DFT results

Task: estimate the PBEsol+DMFT result for As2NNi2Sr2 (C2/m) (-1% uniaxial strain parallel to [001]).
Answer: electronic heat capacity coefficient γ 10.948 mJ/(mol K²)

Task: estimate the r2SCAN result for Mg2Sr3Zn7 (R-3m).
Answer: energy above hull 43 meV/atom, cohesive energy 1.77 eV/atom, states at Fermi level 0.44 per eV per atom, unenhanced Sommerfeld coefficient 12.4 mJ/(mol K²) and density 4.90 g/cm³

Task: estimate the r²SCAN+rVV10 result for TeY2 (Pnma).
Answer: energy above hull 1 meV/atom, cohesive energy 4.80 eV/atom, states at Fermi level 0.66 per eV per atom, unenhanced Sommerfeld coefficient 4.65 mJ/(mol K²), density 5.87 g/cm³ and formation energy with spin-orbit coupling -1.065 eV/atom

Q: What does PBEsol+DMFT give for C2Nb3 (R-3c)?
A: The electronic heat capacity coefficient γ is 7.930 mJ/(mol K²).

Q: What does PET-OMAD-S (machine-learned potential) give for Ti2W (I4/mmm)?
A: The lowest optical phonon at the zone centre (negative if imaginary) is 186.2 cm⁻¹, the mean linear thermal expansion coefficient at 300 K is 3.805 10⁻⁶/K, the mean Grüneisen parameter at 300 K is 0.610, the heat capacity at constant pressure at 300 K is 71.04 J/(mol K) and the entropy at 298.15 K is 105.96 J/(mol K).

Experiment gives SrIrO3 (C2/c) a Sommerfeld coefficient of 7 mJ/(mol K²) (roughly, from the heat capacity, on a polycrystal).
Task: estimate the r2SCAN result for 6H-SrIrO3 (C2/c).
Answer: energy above hull 36 meV/atom, cohesive energy 5.30 eV/atom, states at Fermi level 0.40 per eV per atom, unenhanced Sommerfeld coefficient 4.75 mJ/(mol K²), density 8.57 g/cm³ and formation energy with spin-orbit coupling -1.841 eV/atom

Q: What does PBEsol+DMFT give for OTiZr (P3m1)?
A: The electronic heat capacity coefficient γ is 2.859 mJ/(mol K²).

Task: estimate the PBEsol+DMFT result for HgNi2Pt8Zn (I4/mmm).
Answer: electronic heat capacity coefficient γ 65.62 mJ/(mol K²)